Simulation summary

According to r²SCAN+rVV10, Ga2S3 (C2) has a calculated density of 3.62 g/cm³, an energy relative to competing phases of 53 meV per atom and a cohesive energy E$_c$ of 3.82 eV per atom. When Ga2S3 (Cc) is measured, the cohesive energy is 3.92 eV per atom (heats of formation). When Ga2S3 (hexagonal) is measured, the density is 3.7 g/cm³. According to GLLB-SC, α-AlF$_3$ (R$\bar{3}$c) (biaxially strained by -3% in the (0001) plane) has a theoretical band-gap energy of 13.7 eV. In the lab, unstrained AlF3 (R-3c) shows a band gap of 11.0 eV (approximate value). At the DFT-LDA level, defect chalcopyrite Ga$_2$HgS$_4$ shows a theoretical band-gap energy of 1.6 eV. Measurements on it find a band gap of 2.84 eV (single crystal, photoelectric measurements). At the HSE06 hybrid DFT level, CI$_2$Y$_2$ (P$\bar{3}$m1) shows a theoretical band-gap energy of 1.2 eV. According to SevenNet-l3i5 (machine-learned potential), GeIrPd (P$\bar{6}$2m) has a mean atomic volume of 15 Å³/atom. According to HSE06 hybrid DFT, CsF$_6$HfIn (P3m1) has a theoretical band-gap energy of 5.7 eV. At the DFT (PBE) level, cubic SZn shows a mean atomic volume of 20 Å³/atom. Measurements on it find a volume of 19.09 Å³/atom (diffraction). At the DFT (PBE) level, AlAsNSb (R3m) shows an E$_{form}$ of 0.4 eV per atom. At the r2SCAN meta-GGA level, KCu2F5 (C2/c) shows a maximum on-site magnetic moment of 0.74 Bohr magnetons, a spontaneous magnetization of 0.00 T and a FM stabilisation energy against the most favourable competing order of -42 meV per magnetic atom. At the PBEsol+DMFT at 600 K with a fixed double counting, paramagnetic level, Be$_3$Mn$_2$Ni (P6$_3$/mmc) (double counting: fixed, kelvin: 600) shows an E$_g$ (DMFT, paramagnetic) of 0.0 eV, a largest PM-state long-lived site magnetic moment along one axis calculated with DMFT of 2.3 Bohr magnetons and a max. local √⟨m_z²⟩ (DMFT) of 2.88 Bohr magnetons. According to r²SCAN+D4, CH$_5$PO (P2$_1$/m) has a calculated density of 1.41 g/cm³ and an energy relative to competing phases of 89 meV per atom. According to r²SCAN+rVV10, NaZn4Sb3 (R-3m) has a K$_0$ of 39 GPa. At the DFT (PBEsol) level, zinc-blende BP (F-43m) shows a K$_0$ of 169 GPa. Experimentally, BP (F-43m) has a bulk modulus of 173 GPa (zinc blende, elastic measurements). At the r2SCAN meta-GGA level, FeNa$_2$O$_6$Te (C2/c) shows a maximum on-site magnetic moment of 3.12 Bohr magnetons, a spontaneous magnetization of 0.00 T and a FM stabilisation energy against the most favourable competing order of -0.3 meV per magnetic atom. At the PBEsol+DMFT at 600 K with a fixed double counting, paramagnetic level, Cu3Mn4ThO12 (Im-3) (double counting: fixed, kelvin: 600) shows an E$_g$ (DMFT, paramagnetic) of 0.0 eV, a largest PM-state long-lived site magnetic moment along one axis calculated with DMFT of 3.2 Bohr magnetons and a max. local √⟨m_z²⟩ (DMFT) of 3.46 Bohr magnetons. At the r²SCAN, static, by perturbation theory level, AlO$_7$TaY$_2$ (P2$_1$) shows a static Kurtz–Perry coefficient d$_{KP}$ of 0.82 pm/V and a maximum static nonlinear optical coefficient d over all directions for parallel polarisations of 1.52 pm/V. At the PET-OMat-S (machine-learned potential) level, D022 Al$_3$Ti (I4/mmm) shows an elastic constant C$_{44}$ of 86.16 GPa, a ν$_{VRH}$ of 0.181, a v$_L$ (polycrystal) of 7.857 km/s, a polycrystalline transverse sound velocity of 4.901 km/s and an elastic Debye temperature θ$_D$ of 640.2 K. Measurements on Al3Ti (I4/mmm) find a C44 of 92 GPa (tetragonal, single crystal), a Poisson's ratio of 0.16 (single crystal) and a Debye temperature of 681 K (single crystal, 295 K, from elastic constants, ultrasonic velocities). According to r2SCAN meta-GGA, LuZrBi (I4/mmm) has a calculated density of 10.28 g/cm³, a cohesive energy E$_c$ of 4.66 eV per atom and a DOS(E$_F$) of 0.89 per eV per atom. According to r2SCAN meta-GGA, H$_4$Mg$_2$Ni (I$\bar{4}$2m) has a calculated density of 2.68 g/cm³, an energy relative to competing phases of 41 meV per atom and a cohesive energy E$_c$ of 2.74 eV per atom. In experiments on H4Mg2Ni (C2/c), the density is 2.72 g/cm³. At the r2SCAN meta-GGA level, Al$_2$Rh (P4/mmm) shows an E$_{form}$ of -0.8 eV per atom. According to a calculation of effective masses (r²SCAN on HSE06's structure, without spin-orbit coupling), GeSbAsO6 (P312) has an averaged hole mass from the r2SCAN meta-GGA of 0.53 m_e, a DOS effective mass of electrons m$_{de}$ of 0.54 m_e, an effective electron mass m$_n$* in the direction of lowest mass of 0.51 m_e, a largest principal value of the conduction-band effective mass tensor of 0.53 m_e, an energy separation to the next conduction band at the CBM of 1.19 eV and a m*$_{DOS}$,h of 0.83 m_e. According to r2SCAN meta-GGA, C$_2$VW (P6$_3$/mmc) has a calculated density of 10.78 g/cm³, a cohesive energy E$_c$ of 7.19 eV per atom and a DOS(E$_F$) of 0.214 per eV per atom. According to r²SCAN+rVV10, Li5NBr2 (P4/mmm) has a theoretical band-gap energy of 0.4 eV. At the HSEsol level, AlKTe$_2$ (I$\bar{4}$m2) shows a mean atomic volume of 32 Å³/atom.